AlB2-type TiB2 (P6/mmm): calculated and measured properties

Heat capacity at 300 K. Calculations give 44.4 J/(K mol TiB2) with r²SCAN, quasi-harmonic to first order, at constant pressure, 43.92 J/(K mol TiB2) with r2SCAN, 44.55 J/(K mol TiB2) with PBE, 44.1 J/(K mol TiB2) with PBEsol, quasi-harmonic to first order, at constant pressure, 43.68 J/(K mol TiB2) with PBEsol and 44.43 J/(K mol TiB2) with PET-OMAD-S (machine-learned potential). Experiment gives 43.8 J/(mol K) (heat capacity, hexagonal, ceramic, 300 K) and 44.1 J/(mol K) (heat capacity, 298.15 K).

Young's modulus. Calculations give 647 GPa with HSEsol, 551 GPa with RPBE, 627 GPa with PBE0, 522 GPa with BLYP, 605.2 GPa with PBEsol, 638 GPa with r²SCAN0, 626.6 GPa with LDA, 596 GPa with r2SCAN, 556.4 GPa with PET-OMat-S (machine-learned potential), 575.5 GPa with PBE, 603 GPa with r²SCAN+rVV10, 626 GPa with HSE06, 576 GPa with B3LYP and 562 GPa with optB88-vdW. Measurements give 560 GPa (298 K), 510 GPa (fiber), 540 GPa (ceramic, hot pressed) and 530 GPa (ceramic, 298 K, approximate, sonic velocity).

C66. Calculations give 326 GPa with HSEsol, 290 GPa with PBE, 284 GPa with optB88-vdW, 316 GPa with MS2, 318 GPa with HSE06, 312 GPa with r²SCAN+D4, 319 GPa with r²SCAN0, 312 GPa with PBE0, 313 GPa with LDA, 293 GPa with vdW-DF3-opt2, 302 GPa with PBEsol, 312 GPa with r²SCANh, 293 GPa with vdW-DF-cx and 304 GPa with r2SCAN. In the lab it is 302.7 GPa (resonant ultrasound spectroscopy).

Transverse speed of sound. Calculations give 7.353 km/s with PET-OMAD-S (machine-learned potential), 7.702 km/s with r2SCAN, 6.334 km/s with SevenNet-l3i5 (machine-learned potential), 5.557 km/s with SevenNet-0 (machine-learned potential), 7.567 km/s with PBE, 7.882 km/s with HSE06, 7.569 km/s with rev-vdW-DF2, 7.42 km/s with PET-OMat-S (machine-learned potential), 7.706 km/s with LDA and 7.681 km/s with PBEsol. In the lab it is 7431 m/s, or 7.431 km/s (ceramic).

C33. Calculations give 500 GPa with PBE0, 458 GPa with vdW-DF-cx, 480 GPa with r²SCANh, 477 GPa with PBE+D3, 474.5 GPa with PBEsol, 382.3 GPa with SevenNet-0 (machine-learned potential), 495 GPa with LDA, 451.4 GPa with PBE, 468.1 GPa with r2SCAN, 469 GPa with SCAN, 433 GPa with revPBE, 443.8 GPa with PET-OMAD-S (machine-learned potential), 494 GPa with HSE06 and 442.1 GPa with PET-OMat-S (machine-learned potential). Experiment gives 458.1 GPa (single crystal, 300 K) and 454.5 GPa (single crystal, 300 K, rectangular parallelepiped resonance).

Shear modulus. Calculations give 256.1 GPa with PBE, 248.4 GPa with PET-OMAD-S (machine-learned potential), 289 GPa with revPBE+D3, 266.5 GPa with r2SCAN, 247.1 GPa with PET-OMat-S (machine-learned potential), 252 GPa with rVV10, 280 GPa with PBE0, 179.8 GPa with SevenNet-l3i5 (machine-learned potential), 259 GPa with BEEF-vdW, 261 GPa with vdW-DF-cx, 260 GPa with vdW-DF3-opt2, 280 GPa with HSE06, 270 GPa with PBEsol and 277.9 GPa with LDA. Experiment gives 263 GPa (isotropic average), 259 GPa (ceramic, extrapolated to zero porosity) and 238 GPa (typical polycrystalline ceramic, density 4.48 g/cm3).

Formation energy. Calculations give -1.059 eV/atom with optB88-vdW, -1.115 eV/atom with r2SCAN, -1.05 eV/atom with RPA@r²SCAN, -1.07 eV/atom with MS2, -1.075 eV/atom with LAK, -1.151 eV/atom with LDA, -1.061 eV/atom with BEEF-vdW, -1.15 eV/atom with HSE06, -1.196 eV/atom with HSEsol, -1.133 eV/atom with r²SCAN+rVV10, -1.062 eV/atom with MACE-MPA-0 (machine-learned potential), -1.125 eV/atom with PBEsol, -1.103 eV/atom with WC and -1.064 eV/atom with PBE. Experiment gives -323.84 kJ/mol, or -1.1188 eV/atom (formation enthalpy, AlB2 type, 298 K).

Longitudinal speed of sound. Calculations give 11.68 km/s with PBEsol, 11.17 km/s with PET-OMAD-S (machine-learned potential), 11.53 km/s with rev-vdW-DF2, 9.928 km/s with SevenNet-0 (machine-learned potential), 11.7 km/s with r2SCAN, 11.79 km/s with LDA, 11.34 km/s with PET-OMat-S (machine-learned potential), 10.47 km/s with SevenNet-l3i5 (machine-learned potential), 11.94 km/s with HSE06 and 11.52 km/s with PBE. Experiment gives 10850 m/s, or 10.85 km/s (ceramic, ultrasonic), 10.91 km/s (typical polycrystalline ceramic, density 4.48 g/cm3) and 10.9 km/s (ceramic, density 4.48 g/cm3).

Band gap. Calculations give 0.00 eV with M11-L, 0.00 eV with LDA, 0.00 eV with rev-vdW-DF2, 0.00 eV with AM05+SOC, 0.00 eV with RPBE, 0.00 eV with PBE, 0.00 eV with r2SCAN, 0.00 eV with optB86b-vdW, 0.00 eV with r²SCAN+rVV10, 0.00 eV with BLYP, 0.00 eV with rSCAN, 0.00 eV with PBEsol, 0.00 eV with HSE06 and 0.00 eV with optPBE-vdW. Measurements give 0 eV (a metal, no gap).

Entropy at 300 K. Calculations give 27.93 J/(K mol TiB2) with PET-OMAD-S (machine-learned potential), 26.92 J/(K mol TiB2) with PBEsol, 27.94 J/(K mol TiB2) with PBE and 27.59 J/(K mol TiB2) with r2SCAN. Experiment gives 28.5 J/(mol K) (standard entropy, hexagonal, 298 K), 6.808 cal/(mol K) (standard entropy, 298 K), 28.49 J/(mol K) (standard entropy, AlB2 type, 298 K) and 28.9 J/(mol K) (standard entropy, 298 K).